Calculations on C18H16N2O6 (space group P-1) with r²SCAN+rVV10 shifted to the HSE06 gap yield an energy at which direct absorption first reaches 1 per micrometre of 3.40 eV, a calculated absorption threshold measured from the band-gap energy of 0.12 eV, an energy at which direct absorption first reaches 10 per micrometre of 4.34 eV, an α_dir(589 nm) of 0.00 per μm and an ideal solar cell efficiency for a 0.5 μm thick absorber with direct absorption only of 1.6 %.

With r²SCAN+U, we obtain for InV3O9 (space group C2/c) a net magnetic moment μ of 0.00 Bohr magnetons per atom.

Calculations on the Y-Ir-Ag-In compound Y3IrAg2In3 (space group P-62m) with r²SCAN yield an electronic density of states N(E_F) with SO coupling of 0.70 per eV per atom.

With r²SCAN, we obtain for the Cu-Au-Ga compound Cu3Au2Ga2 (space group C2/m) an atomic volume of 14.3 A^3/atom.

With r²SCAN, we obtain for LiSr3OsO6 (space group R-3c) a formation energy from the elements of -2.48 eV/atom.

With r²SCAN with HSE06 band edges, we obtain for F vacancy in RbSbBrF3 (space group P-1) (site 2i at 0.22 0.26 0.7) a ZPL energy for hole capture by the 0 charge state of 2.63 eV, a relaxation energy for hole capture in charge state 0 of 1.93 eV, an average phonon energy ⟨ħω⟩ for hole trapping at a defect of charge 0 of 16 meV, a lower-bound Huang-Rhys factor for capture of a hole by the defect with charge 0 of 122.9 and a classical NMP hole-capture barrier (initial charge state 0) of 0.06 eV.

Calculations on hafnium tin oxide (HfSnO4) (space group P-4m2) with GGA-PBEsol yield an average electron effective mass of 0.29 mₑ.

Calculations on a neutral Cu vacancy in sodium copper oxide (NaCuO) (space group I4/mmm) (Cu-rich) with r²SCAN yield a formation energy before geometry optimization of 1.86 eV and a ΔM_tot of 0.9 μ_B.

With r²SCAN, we obtain for the Hf-Nb-Ga compound HfNb2Ga (space group Cmcm) an atomic volume of 18.4 A^3/atom.

With r²SCAN+U, we obtain for calcium iron fluoride (CaFeF5) (space group P2_1/c) an elastic constant C44 of 35.9 GPa, an elastic constant C55 of 24.3 GPa, an elastic constant C66 of 63.3 GPa, an elastic constant C15 of 4.3 GPa, an elastic constant C25 of 8.7 GPa and an elastic constant C35 of -17.5 GPa.

With r²SCAN, we obtain for cobalt chromium germanide (Co2CrGe) (space group P4/mmm) an absorptive part ε_2 of the interband dielectric function averaged from 800 to 2500 nm of 25.

With HSE, we obtain for lanthanum cobalt boride (LaCo2B2) (space group I4/mmm) a calculated E_gap of 0.00 eV. In the lab, it shows a band gap of 0 eV (metallic, no gap).